First-principles data

Experimentally, BP (F-43m) has a smallest direct gap of 4.25 eV (film, photo- and electroreflectance). Calculations on wurtzite boron phosphide (10-10) (t_film = 5.5 Å) with PBE yield a calculated Eg^dir of 1.686 eV.

Calculations on Hf3N8Si3 (No. 5) with GLLB-SC yield a calculated Eg^dir of 3.678 eV.

When InP (F-43m) is measured, the band gap is 1.3 eV (p-type). Calculations on ZB indium phosphide (at 4 gigapascals) with HSE06 yield a calculated Eg^dir of 1.809 eV.

Calculations on CaCd2As2 (P-3m1) with PBE0@PBE yield a calculated Eg^dir of 1.638 eV.

Experimentally, unstrained ZnS (zincblende, F-43m) has a band gap of 3.8 eV (direct). With GW (G0W0@PBE), we obtain for zincblende zinc sulfide (uniaxial strain ∥ [111]: +1%) a calculated Eg^dir of 3.313 eV.

With r²SCANh, we obtain for In4N5Y (No. 12) a calculated Eg^dir of 1.553 eV.

Calculations on half-Heusler ScAuSn (F-43m) (at 1 GPa) with PBEsol (remark: doubtful: the gap is so narrow that the bands may be crossed or inverted) yield a calculated Eg^dir of 1.406 eV.

With HSE06@PBE, we obtain for AsNSr3 (No. 221) a calculated Eg^dir of 1.440 eV.

With GW (G0W0@PBE), we obtain for ferroselite (iron diselenide) (uniaxial strain ∥ [001]: +1%) a calculated Eg^dir of 0.876 eV.

Calculations on Al2PSb (P3m1) with HSE06 yield a calculated Eg^dir of 1.204 eV.

In the lab, In0.5Ga0.5N (alloy, wurtzite, P63mc) shows a band gap of 1.75 eV (film, 295 K, optical absorption). Calculations on ordered In0.5Ga0.5N (No. 166) ((0001) in-plane biaxial strain of -2%) with HSE06@PBE yield a calculated Eg^dir of 1.905 eV.

As measured, ZnAl2Se4 (I-4) has a band gap of 3.68 eV (single crystal, 10 K, direct, from A exciton series limit, E||c, excitonic reflection spectra). Calculations on defect chalcopyrite zinc aluminum selenide with HSE06@PBE yield a calculated Eg^dir of 3.217 eV.

With LDA, we obtain for AlInN3Sc (No. 156) (uniaxial strain ∥ [0001]: +2%) a calculated Eg^dir of 1.980 eV.

In the lab, unstrained Ga0.5In0.5P (alloy, F-43m) shows a band gap of 1.9 eV (298 K, direct, random alloy (disordered Ga/In)). Calculations on InGaP2 (P3m1) (+2.4% uniaxial strain along [0001]) with WC yield a calculated Eg^dir of 0.472 eV.

In experiments on unstrained SiC (3C, F-43m), the smallest direct gap is 6.0 eV (298 K). Calculations on silicon carbide (SiC) (No. 156) ((0001) in-plane biaxial strain of -0.75%) with GW (G0W0@PBE) yield a calculated Eg^dir of 3.019 eV.

With HSE06@PBE, we obtain for AsB3N2 (No. 119) a calculated Eg^dir of 1.863 eV.

Calculations on NaInSe2 (R-3m) (+1.2% biaxial strain in the (0001) plane) with HSE06@PBE yield a calculated Eg^dir of 2.058 eV.

Experimentally, BeO (P63mc) has a band gap of 10.6 eV. Calculations on bromellite (beryllium oxide) with PBE+D3(BJ) yield a calculated Eg^dir of 7.559 eV.

With HSE06@PBE, we obtain for SnSiO4 (Cmmm) a calculated Eg^dir of 4.036 eV.

Calculations on AlAs3Ga2 (No. 119) ((001) in-plane biaxial strain of +1%) with GW (G0W0@PBE) yield a calculated Eg^dir of 1.237 eV.

With HSE06@PBE, we obtain for ordered ZnS0.5Se0.5 (No. 156) (-1.5% biaxial strain in (0001), no Poisson relaxation) a calculated Eg^dir of 2.723 eV.

With PBEsol, we obtain for ordered Al0.5Sc0.25In0.25N (No. 160) a calculated Eg^dir of 2.368 eV.

Experiment gives unstrained BaTiO3 (P4mm) a smallest direct gap of 3.05 eV (298 K, optical absorption). Calculations on rhombohedral barium titanate ((0001) in-plane biaxial strain of +1.5%) with HSE06 yield a calculated Eg^dir of 4.239 eV.

Experimentally, unstrained SiO2 (P42/mnm) has an optical gap of 8.75 eV (single crystal, 290 K, optical absorption threshold). With HSE06@PBE, we obtain for stishovite (SiO2) (P42/mnm) (+2.4% uniaxial strain along [110], other dimensions held) a calculated Eg^dir of 6.822 eV.